Y2Ir2Cu in #71 by r2SCAN+SOC => computed band gap 0.00 eV
NaVO3 in #9 by HSE06 => computed band gap 3.41 eV; vs observed: NaVO3 (C2/c): band gap 3.1 eV (powder, 295 K, diffuse reflectance)
ordered Ga0.5Al0.5Sb in #25 by HSE06 => computed band gap 1.28 eV
Fe6ZnGe in P4/mmm, +1.6% biaxial strain in the (001) plane by PBEsol+SOC => computed band gap 0.00 eV
ordered W0.25Mo0.75Se2 in #187 by HSE06+D3 => computed band gap 1.12 eV
Rb6Ge2O7 in #14 by HSE06 => computed band gap 4.60 eV
AcPaPt2Ge2 in #164 by HSE06 => computed band gap 0.00 eV
Ni2Cu3Al3 in #189 by r²SCAN => computed band gap 0.00 eV